1. K5O2Br (Cmcm): r2SCAN+rVV10 shifted to the HSE06 gap long-wavelength limit of the optical refractive index n∞ 1.65, ion-clamped dielectric constant 2.71, refractive index at 589 nm 1.81, long-wavelength birefringence 0.021, birefringence Δn at 589 nm 0.028, absorption threshold for vertical transitions at α = 1 μm⁻¹ 2.18 eV
2. Ni4AgSe8 (No. 216), +0.8% uniaxial strain along [111]: PBEsol+DMFT largest long-lived d-shell local moment in the paramagnetic state 0.121 Bohr magnetons, max. d-shell μ_inst 1.099 Bohr magnetons, quasiparticle mass enhancement 1.150
3. Mg8B5N10I (No. 74), at 600 K: DFT-r2SCAN frequency at 50% cumulative lattice thermal conductivity 85 cm^-1, frequency at 90% cumulative lattice thermal conductivity 277 cm^-1
4. La3Mg2Pd4 (No. 12): DFT-r2SCAN plasma energy 2.91 eV, root-mean-square Fermi velocity 3.44 ×10⁵ m/s, product of resistivity and mean free path 21.8 ×10⁻¹⁶ Ω m², smallest intraband plasma frequency 2.36 eV, ωp,max 3.28 eV, best-axis ρλ 18.7 ×10⁻¹⁶ Ω m²
5. HfV6Sn6 (No. 191): DFT-r2SCAN atomic volume 18 Å³ per atom
6. platinum monoboride (No. 139): DFT-PBEsol atomic volume 14 Å³ per atom; vs experimental value: PtB (P63/mmc): volume 9.91 Å³/atom (diffraction)
7. LaV3O9 (No. 11), O-site Cl, site 2e at 0.07 0.25 0.35: r2SCAN with HSE06 band edges (remark: further charges may be stable) ZPL (h⁺ capture at q = 0) 2.74 eV, lattice relaxation energy for hole capture by the 0 charge state 0.88 eV, mean phonon energy of the q → q + 1 hole-capture transition with q = 0 75 meV, Huang–Rhys factor S (lower bound, hole capture, q = 0) 11.7, classical activation barrier to radiationless hole capture at a centre of charge 0 0.97 eV, photoluminescence peak energy for radiative recombination of a valence-band hole with the defect in charge state 0 1.85 eV
8. Pd3GaSn (No. 11): DFT-r2SCAN atomic volume 16 Å³ per atom
9. Ba3Fe2RhO9 (No. 186): r2SCAN+U electric field gradient Vzz at Rh 0.80 ×10²¹ V/m², (Vxx − Vyy)/Vzz at the Rh site 0.00
10. LaCu9Al4 (No. 140): DFT-r2SCAN 400–700 nm absorption cross section per volume of a sphere in water in the small-particle limit 20 μm²/μm³, 700–1350 nm absorption cross section per volume of a sphere in water in the small-particle limit 4.6 μm²/μm³
11. Ca2IrC (P4/mmm): DFT-r2SCAN ε2^inter(3 eV) 5.7, ε2^inter(5 eV) 2.8
12. La3CuGa3Ge2 (No. 189): DFT-r2SCAN D(EF) 0.47 per eV per atom
13. La3AgSiS7 (No. 173), antisite S on the Si sublattice: r2SCAN with HSE06 band edges emission FWHM at 300 K for hole capture in charge state -1 0.49 eV
14. Ag3Bi3MnSe8 (R-3m): r2SCAN + SOC orbital moment of Ag for c-axis magnetisation 0.003 Bohr magnetons, orbital moment of Bi for c-axis magnetisation -0.002 Bohr magnetons, orbital moment of Mn for c-axis magnetisation 0.025 Bohr magnetons, local orbital moment on Ag for spin quantisation along the a axis 0.002 Bohr magnetons, local orbital moment on Bi for spin quantisation along the a axis -0.003 Bohr magnetons, local orbital moment on Mn for spin quantisation along the a axis 0.031 Bohr magnetons
15. InTeS (No. 14), conduction electrons: r2SCAN + SOC (remark: The undoped crystal's own electrons and holes change the coefficient by 10 μV/K or more up to 10¹⁹ per cm³ at 300 K, up to 10²⁰ at 600 K and up to 10²⁰ at 900 K, and the second set's often at heavier doping and lower temperature too. Those values, of which some even have their sign reversed, hang on the gap, and on giving electrons and holes the same relaxation time. r2SCAN usually makes a gap too narrow. HSE06 gives these bands a gap of 0.46 eV) Seebeck coefficient S at T = 900 K and doping concentration 1e+18 cm⁻³ 19 μV K⁻¹, Seebeck coefficient S at T = 900 K and doping concentration 1e+19 cm⁻³ 4 μV K⁻¹, Seebeck coefficient S at T = 900 K and doping concentration 1e+20 cm⁻³ -98 μV K⁻¹
16. a-Ni0.5B0.33Mo0.17: DFT-r2SCAN (remark: a learned potential made the glass; not converged) thermoelectric power (TEP) at 300 K 2.1 μV K⁻¹
17. SrCaPd2Zn (No. 44): DFT-r2SCAN Re εr at 633 nm wavelength -3.5, ε2 at 633 nm 8.6
18. Ag2HgSiSe4 (No. 31), (120) slab: DFT-r2SCAN surface energy per unit area 0.2 J/m²
19. Ba4SnSb4 (No. 137), at 300 K: r2SCAN+rVV10 lattice thermal conductivity along the a axis within a single 100 nm grain 0.88 W/m·K, κL ∥ b (within one 100 nm grain) 0.88 W/m·K, lattice thermal conductivity κL of an individual 100 nm crystallite along the c axis 0.74 W/m·K
20. monoclinic hafnium dioxide (No. 14), La–Li defect pair (La_Hf–Li_i): DFT-HSE06 (remark: some electrons of La_Hf–Li_i(-2) may be the host's own; some electrons of Li_i(-1) may be the host's own) complex binding energy for Fermi energy at the conduction band edge (positive = bound) 0.01 eV
21. β-germanium(IV) nitride (No. 176), at 600 K: DFT-r2SCAN 100 × F_cubic/F_harmonic at classical thermal displacements 18, four-phonon share of heat-carrying phonon scattering in per cent 14, percent of lattice heat conduction due to interband phonon tunneling 1
22. HfMn6Ga6 (No. 44): DFT-r2SCAN smallest manganese–manganese separation d_min 2.51 angstrom, dNN(Mn–Ga) 2.55 angstrom, dNN(Hf–Ga) 2.88 angstrom
23. Sc6WN8 (No. 225): DFT-r2SCAN calculated density 5.29 g/cm3, atomization energy per atom 6.50 eV atom⁻¹
24. MgZn2-type YTc2: DFT-r2SCAN calculated band gap 0.0 eV